Crystal  Space group  Case  experimental value  Functional  Result
hexagonal Mg2Zn3Si  P6_3/mmc  -  -  DFT (r2SCAN)  mass density 4.64 g cm⁻³; cohesive energy 2.11 eV/atom; DOS at the Fermi level 0.30 per eV per atom
orthorhombic CaCu3O4  Cmmm  -  -  r2SCAN+rVV10  theoretical bandgap energy 0.65 eV
orthorhombic La2ThAl3  Cmcm  -  -  DFT (r2SCAN)  mass density 5.67 g cm⁻³; formation energy with respect to competing phases 49 meV/atom; cohesive energy 4.48 eV/atom; DOS at the Fermi level 0.77 per eV per atom
wurtzite aluminium nitride  P6_3mc  +2% biaxial strain parallel to (0001), zero out-of-plane strain  -  DFT (LDA)  directional harmonic mean hole mass ⟨1/mh*⟩⁻¹ 0.642 m_e
NaLiPb2F6  P3  -  -  r2SCAN+rVV10  magnetic moment 0.00 Bohr magnetons per atom
cubic V3Co2Si  Fd-3m  -  -  DFT (r2SCAN)  mean atomic volume 12.2 Å^3/atom
Sr3PbI4F4  P4mm  -  -  DFT (r2SCAN)  optical dielectric constant calculated with r2SCAN 4.06
hexagonal Zr2CO  P6_3/mmc  -  -  DFT (r2SCAN)  mass density 6.809 g cm⁻³; nearest-neighbor distance averaged over all atoms 2.302 Å; unit-cell parameter a 3.249 Å; lattice parameter c 11.23 Å; mean distance between the oxygen site and the 6 closest atoms 2.433 Å
Na3AlP2  Ibam  -  -  DFT (r2SCAN)  optical dielectric constant calculated with r2SCAN 5.70
monoclinic lutetium orthoborate (LuBO3)  C2/m  gap: HSE06, wavelength: 400, thickness: 500  -  r2SCAN with independent particles and HSE06's gap  IPA optical dielectric constant 2.98
cubic cadmium(II) telluride  -  at p = 3 GPa  CdTe (zincblende, F-43m) at ambient pressure: electron mass 0.1 m_e (300 K)  DFT (PBE)  electron effective mass 0.07 m_e
Ni3TlAs  P-6m2  -  -  a learned potential, Reuss's bound at 300 K, on a structure that the potential relaxed and DFT didn't  bulk modulus in the Reuss approximation at 300 K computed with a machine-learned force field 128.5 GPa
trigonal Ga3Al3N5P  P3m1  +1% strain along the [1-100] axis, no transverse cell relaxation  -  DFT (PBE)  theoretical bandgap energy 0.00 eV
tetragonal InAl2P2As  I-4m2  using the InAl2P2Sb cell parameters  -  HSE06@PBE  theoretical minimum direct band gap 1.978 eV
zinc-blende boron monophosphide  F-43m  at p = 4 GPa  BP (F-43m) at ambient pressure: band gap 2.0 eV (300 K)  GFN1-xTB (tight binding)  theoretical bandgap energy 2.06 eV
hexagonal ReZn  P-6m2  -  -  r2SCAN with the coupling to phonons  γ (r2SCAN) 4.30 mJ/(mol K²)